Q: What does DFT-HSE06 give for a Li$_\text{i}$ center in Al$_{42.86}$O$_{42.86}$N$_{14.29}$ glass (remark: this method failed its lab check in oxides; a learned potential made the glass; often metastable; the carrier often lies away from the defect)?
A: The standard deviation over sites of the +1/0 transition level above the valence band edge is 0.49 eV.

Task: estimate the DFT-r2SCAN result for Ru-99 Moessbauer spectrometry of Ca1 N3 Ru1 [P2/m].
Answer: Ru isomer shift δ (vs. Ru metal) -0.15 mm/s, e²qQ for Ru -0.74 mm/s, ruthenium electric field gradient (V$_{zz}$) -9.57 ×10²¹ V/m² and ruthenium electric field gradient (EFG) asymmetry parameter 0.32

Task: estimate the DFT-PBEsol result for chalcopyrite AuInSe$_2$ (constrained to the AgInSe$_2$ lattice).
Answer: mean nearest-neighbor separation 2.596 Å and mean distance between the gold site and the 4 closest atoms 2.584 Å

Q: What does PET-OMat-S (machine-learned potential) give for Cu2 Nb1 [I4/mmm]?
A: The Voigt–Reuss–Hill shear modulus is 56.41 GPa, the E$_{VRH}$ is 150.4 GPa, the elastic stiffness constant C$_{11}$ is 241.1 GPa, the elastic stiffness constant C$_{12}$ is 114.8 GPa, the elastic stiffness constant C$_{13}$ is 119.2 GPa and the elastic stiffness constant C$_{33}$ is 177.1 GPa.

Task: estimate the r2SCAN shifted to the HSE06 gap result for Cu4 O10 Se3 [P$\bar{1}$].
Answer: absorption threshold for vertical transitions at α = 1 μm⁻¹ 3.29 eV, calculated absorption onset relative to the band gap 0.06 eV, absorption threshold for vertical transitions at α = 10 μm⁻¹ 3.47 eV, direct absorption coefficient at 589 nm 0.00 per μm and ideal solar cell efficiency for a 0.5 μm thick absorber with direct absorption only 2.2 %

Q: What does r2SCAN+rVV10 give for wurtzite GaSb [P6$_3$mc] (evaluated at temperature T = 600 K)?
A: The κ$_L$ along a in a single 100 nm grain is 6.1 W m⁻¹ K⁻¹, the phonon thermal conductivity in the b direction inside one 100 nm grain is 6.1 W m⁻¹ K⁻¹ and the single-grain lattice thermal conductivity κ$_l$ (c axis, 100 nm grain) is 5.2 W m⁻¹ K⁻¹.

Task: estimate the DFT-r2SCAN result for Ag3 F8 Pd1 [R$\bar{3}$m].
Answer: formation energy from the elements -1.4 eV/atom

Task: estimate the DFT-r2SCAN result for chalcopyrite MgSnP$_2$ (remark: signs depend on the cell's orientation).
Answer: second harmonic generation (SHG) coefficient d$_{14}$ 56.7 pm/V

Measurements on Ir1 Sn1 (P63/mmc) find a volume of 19.05 Å³/atom (diffraction).
Task: estimate the DFT-r2SCAN result for Ir1 Sn1 [P6/mmm].
Answer: mean atomic volume 20 Å³ per atom

Task: estimate the PET-OMat-S (machine-learned potential) result for BaCa2Br6 [P-31m].
Answer: lowest zone-centre optic mode frequency (negative when imaginary) 23.80 cm^-1

Q: What does DFT-r2SCAN give for Ca1 S4 Sr2 Y1 [P2/m]?
A: The stiffness matrix element C$_{46}$ is 16.1 GPa.

Q: What does DFT-r2SCAN give for Ca2HgGe [Fm-3m]?
A: The formation energy from the elements is -0.7 eV/atom.

Task: estimate the DFT-r2SCAN result for Ca3MgO [Pm-3m].
Answer: density 2.19 g/cm3, E$_{compound}$ − E$_{competing}$ phases 84 meV per atom, cohesive energy 3.40 eV/atom and density of states at the Fermi level 0.52 per eV per atom

Task: estimate the r2SCAN+D3(BJ) result for ordered Hf$_{0.5}$Ti$_{0.5}$S$_{1.5}$Se$_{0.5}$ [Cm].
Answer: lowest zone-centre optic mode frequency (negative when imaginary) 27.31 cm^-1

Q: What does r2SCAN+rVV10 give for the (010) Hg1 Se3 Zn2 surface [Cc] (terminated by HgZnSe over Se)?
A: The surface energy σ is 0.4 J m⁻².

Task: estimate the DFT-r2SCAN result for Ba1 O6 Te1 V1 [P$\bar{3}$1c] (evaluated at temperature T = 300 K).
Answer: median mean free path Λ of thermal energy carriers 19 nm, median velocity of the phonons responsible for heat conduction 2.6 km/s and median τ$_{ph}$ (heat carriers) 8.2 ps

Task: estimate the DFT-r2SCAN result for K2 O4 U1 [I4/mmm].
Answer: electron polaron coupling constant α 19.5, hole Fröhlich parameter α$_h$ 7.15 and effective longitudinal optical phonon frequency 59 meV

Q: What does r2SCAN+U shifted to the HSE06 gap give for MnAlO(PO4) [P21/c]?
A: The absorption threshold for vertical transitions at α = 1 μm⁻¹ is 6.00 eV, the calculated absorption onset relative to the band gap is 1.15 eV, the absorption threshold for vertical transitions at α = 10 μm⁻¹ is 7.81 eV, the direct absorption coefficient at 589 nm is 0.00 per μm and the ideal solar cell efficiency for a 0.5 μm thick absorber with direct absorption only is 0.0 %.

Q: What does DFT-r2SCAN give for Ag3 F6 I2 Ru1 [C2/m]?
A: The formation energy from the elements is -1.3 eV/atom.

Q: What does r2SCAN+U give for O13 P2 V4 [P1]?
A: The Curie point is 54 K, the mean-field critical temperature is 155 K, the paramagnetic Curie temperature θ$_p$ is 149 K, the energy span of the magnon dispersion is 154 meV, the quadratic spin-wave dispersion coefficient is 69 meV Å² and the exchange stiffness parameter is 0.55 pJ/m.

Task: estimate the r2SCAN+U+rVV10 result for Cr3 O8 [C2/m].
Answer: density 3.45 g/cm3 and E$_{compound}$ − E$_{competing}$ phases 99 meV per atom

Task: estimate the DFT-r2SCAN result for Ca4 Co2 N4 Sr1 [P4/ncc].
Answer: distance to the convex hull 0.0 meV per atom, cohesive energy 4.36 eV/atom and density 3.48 g/cm3

Task: estimate the r2SCAN with HSE06 band edges result for a Mg$_\text{Cu}$ center in Cu1 La1 Se2 [P2$_1$/c] (remark: further charges may be stable).
Answer: E(+/0) - E$_{VBM}$ 1.71 eV and E$_{CBM}$ - E(+/0) 0.02 eV

Task: estimate the r2SCAN+rVV10 shifted to the HSE06 gap result for triclinic C₁₁H₁₁AgN₂O₃S [#2].
Answer: refractive index at 589 nm at 48° to the c axis 1.66, RI at 589 nm (vibration direction 51° from a) 1.92 and refractive index at 589 nm in a direction 40° from the b axis 1.96